First-principles data

MnTiSnO6 [P42nm] | r²SCAN+U | calculated minimum vertical gap between the valence and conduction bands: 1.43 eV | calculated electronic band gap Eg with SOC included: 1.43 eV
potassium tetrasilicate wadeite | HSE06 hybrid DFT | average volume per atom: 12.1 A^3/atom; vs lab value: volume 12.00 Å³/atom (diffraction)
TaB3 [C2/m] | PET-OMat-S (machine-learned potential) | lowest Γ-point phonon frequency excluding acoustic modes (imaginary reported as negative): 154.4 cm^-1
C9H9NNaO7PS [P-1] | r²SCAN+rVV10 | Bader partial charge averaged over Na sites: 0.90 e | Bader partial charge averaged over C sites: 0.60 e | Bader partial charge averaged over P sites: 3.44 e | Bader partial charge averaged over O sites: -1.34 e | Bader partial charge averaged over N sites: -1.28 e | Bader partial charge averaged over H sites: 0.08 e
FeHfMgSc [P4mm] | r2SCAN meta-GGA | resistivity–mean free path product along the worst axis: 27.8 ×10⁻¹⁶ Ω m² | current spin polarization: 79 %
In2AuY3 [P4/mmm] | r2SCAN meta-GGA | K0: 70 GPa
rock-salt LiF(100)/orthorhombic FeP2(101) stack | r²SCAN+rVV10 | ideal work of separation: 0.390 J/m^2 | smallest cross-interface atomic separation: 2.89 Å | interfacial dipole shift: -0.742 eV
OsSbSe [P2_1/c] | r2SCAN meta-GGA | maximum phonon frequency: 285 cm^-1 | highest long-wavelength LO phonon frequency ωLO: 285 cm^-1 | mean vibrational frequency: 178 cm^-1 | Debye temperature from the first moment of the phonon density of states: 341 K | largest phonon band gap: 8 cm^-1 | zero-point vibrational energy (ZPVE): 33.0 meV per atom
Zr2VS4Te2 [Cm] | r²SCAN+D3(BJ) | density of electronic states g(E) within roughly 0.2 eV on either side of the Fermi level: 0.400 states/eV per atom | spin polarization near the Fermi level: 70.84 % | largest local magnetic moment (spin contribution): 1.535 μ_B
GaZn6Ir2 [C2/m] | r2SCAN meta-GGA | ΔEf: -0.21 eV per atom
Rb2PtCl6 [Fm-3m], at 300 K | r²SCAN+rVV10 | frequency below which phonons contribute 50% of κL in 100 nm grains: 40 cm^-1 | frequency below which phonons contribute 90% of κL in 100 nm grains: 62 cm^-1
SnMnBaF6 [P3] | r²SCAN+U | single-crystal elastic constant C11: 88.7 GPa | single-crystal elastic constant C12: 42.8 GPa | single-crystal elastic constant C13: 34.8 GPa | single-crystal elastic constant C33: 61.5 GPa | single-crystal elastic constant C44: 25.2 GPa | single-crystal elastic constant C14: 1.6 GPa
Ga4InTe7 [Pmn2_1] | r²SCAN+rVV10 | per-atom electron population of the occupied In(5s) states: 1.6 | indium 5s band centre (filled states only, valence band top at zero): -3.87 eV | per-atom electron population of the occupied In(5p) states: 1.4 | per-atom electron population of the occupied Ga(4s) states: 1.2 | gallium 4s band centre (filled states only, valence band top at zero): -7.10 eV | per-atom electron population of the occupied Ga(4p) states: 1.9
InGeF3 [P2_1] | r²SCAN+rVV10 | per-atom electron population of the occupied In(5s) states: 1.8 | indium 5s band centre (filled states only, valence band top at zero): -1.88 eV | per-atom electron population of the occupied In(5p) states: 0.6 | indium 5p band centre (filled states only, valence band top at zero): -3.86 eV | per-atom electron population of the occupied Ge(4s) states: 1.4 | germanium 4s band centre (filled states only, valence band top at zero): -5.08 eV
MgZn2Sc2O6 [R3m] | r²SCAN+D3(BJ) | calculated smallest valence-to-conduction band gap at the same k-point: 3.117 eV
magnesium pyrovanadate (Mg2V2O7) [C2/m] | GGA-PBEsol | calculated smallest valence-to-conduction band gap at the same k-point: 2.626 eV
LiF [Fm-3m] | vdW-DF2 | ΔEf: -3.27 eV per atom; vs lab value: formation enthalpy -145.57 kcal/mol (298 K)
BaAl4O7 [C2/c] | GGA-PBEsol | ΔEf: -3.12 eV per atom
U2CN2 [P-3m1] | r2SCAN meta-GGA | net magnetic moment μ: 0.40 μB per atom
bcc potassium | HSEsol | Debye temperature: 98.6 K; vs lab value: Debye temperature 91 K (bcc)
BeCdSe2 [Pna2_1] | r2SCAN meta-GGA | ΔEf: -0.83 eV per atom
In3RuY [Pm-3m] | r2SCAN meta-GGA | ΔEf: -0.42 eV per atom
C15H18O3S [P2_1] | HSE06 hybrid DFT | calculated minimum vertical gap between the valence and conduction bands: 4.88 eV | calculated electronic band gap Eg with SOC included: 4.81 eV
Sn4Ge7C5 [Pm] | GGA-PBEsol | density of electronic states g(E) within roughly 0.4 eV on either side of the Fermi level: 0.273 states/eV per atom